Calculated properties

PBEsol predicts that BeMg₃S₂Te₂ [R3m, rhombohedral] has a theoretical band gap of 1.41 eV. PBEsol+SOC predicts that InMnVH6 [P312] has a theoretical band gap of 0.00 eV. HSE06 gives K4Cu2AsSb [Amm2] (-1% uniaxial strain along [100]) a theoretical band gap of 1.75 eV. RS-DDH predicts that strontium calcium lead telluride (Sr₂CaPbTe₄) [P2/m, monoclinic] (under uniaxial strain of +0.5% in the [001] direction) has a theoretical band gap of 2.90 eV. LDA gives the (110) facet of Zr-Ti-Ni compound Zr₂TiNi [P4mm, tetragonal] (6.5 Å thin film) a theoretical band gap of 0.00 eV. r2SCAN+rVV10 predicts that copper manganese hafnium sulfide (Cu₂MnHfS₄) [Pna2₁, orthorhombic] has a theoretical band gap of 1.24 eV. r²SCAN gives the Mn-Pd compound Mn₁₁Pd₂₁ [P4/mmm, tetragonal] a theoretical band gap of 0.00 eV. HSE06+D3 gives Mg₂In₂S₂Se₃ [P-3m1, trigonal] a theoretical band gap of 1.64 eV. Experimentally, BaGa2GeS6 (R3) has a band gap of 3.37 eV. HSE06 predicts that BGGS (BaGa₂GeS₆) [C2/c, monoclinic] has a theoretical band gap of 3.17 eV. HSE06 gives neodymium copper antimonide (Nd₃Cu₃Sb₄) [R-3m, rhombohedral] (remark: 4f levels left out) a theoretical band gap of 0.00 eV. HSE06 predicts that Rb3Pa3TiS8 [R-3m] has a theoretical band gap of 0.00 eV. HSE06 predicts that Na₃Mg₂SbS₆ [C2/m, monoclinic] has a theoretical band gap of 2.01 eV. HSE12s gives the Mg-Pt-Pd compound Mg₂PtPd₃ [Cmmm, orthorhombic] (+1.5% biaxial strain parallel to (001)) a theoretical band gap of 0.00 eV. HSE06 gives titanium tantalum thallium carbide (Ti₃TaTl₂C₂) [P3m1, trigonal] (at p = 3 GPa) a theoretical band gap of 0.00 eV. HSE06 gives barium osmium fluoride (BaOs₂F₁₂) [P-1, triclinic] a theoretical band gap of 3.68 eV. HSE06 gives CaMg2Pd2As2 [R-3m] a theoretical band gap of 0.00 eV. HISS gives CaPdP₂O₆ [R3, rhombohedral] a theoretical band gap of 3.42 eV. r²SCAN gives Zn4S3Te [Cm] a theoretical band gap of 1.38 eV. HSE06 predicts that strontium zinc oxide (Sr₂ZnO₃) [C2/c, monoclinic] has a theoretical band gap of 4.17 eV. HSE06 gives C₄H₈N₁₀O₆ [P2₁/c, monoclinic] a theoretical band gap of 4.15 eV. HSE06 gives CsRbGd2Te4 [P-6m2] a theoretical band gap of 1.99 eV. rev-vdW-DF2 predicts that NbGeC₂ [P3m1, trigonal] (+2% biaxial strain in (0001), no Poisson relaxation) has a theoretical band gap of 0.00 eV. PBEsol gives Zr₂CuAsP [P3m1, trigonal] a theoretical band gap of 0.00 eV. PBEsol predicts that potassium sodium scandium selenide (K₂NaSc₃Se₆) [Cm, monoclinic] has a theoretical band gap of 1.29 eV. As measured, BaZrN2 (P4/nmm) has a band gap of 1.97 eV (polycrystal, optical absorption edge). MS-B86bl gives barium zirconium nitride (BaZrN₂) [P4/nmm, tetragonal] a theoretical band gap of 1.29 eV. OFR2 gives the Ta-Pd compound TaPd₅ [C2/m, monoclinic] a theoretical band gap of 0.00 eV. r2SCAN+U gives Ba5Co5O14 [C2] a theoretical band gap of 1.23 eV. When unstrained PtCu3 (ordered L1_2, Pm-3m) is measured, the band gap is 0 eV (metallic, no gap). HSE06 predicts that the Pt-Cu compound PtCu₃ [Pm-3m, cubic] (uniaxial ε_[110] = +3%, ε_⊥ = 0) has a theoretical band gap of 0.00 eV. B3PW91 gives ordered Ba₀.₅Sr₀.₅Te [P4/mmm, tetragonal] (at p = 1 GPa) a theoretical band gap of 2.73 eV. r2SCAN+rVV10 gives Ni(IO₃)₂·4H₂O [P2₁/c, monoclinic] a theoretical band gap of 3.11 eV. As measured, CaTiO3 (orthorhombic perovskite, Pnma) has a band gap of 3.62 eV (powder, 300 K, UV-vis diffuse reflectance). HSE06 predicts that cubic CaTiO3 [Pm-3m] has a theoretical band gap of 3.43 eV. Experimentally, CuAlS2 (chalcopyrite, I-42d) has a band gap of 3.5 eV (298 K). r2SCAN+rVV10 gives CuAu-ordered copper aluminum disulfide (spin-unpolarized) a theoretical band gap of 1.97 eV.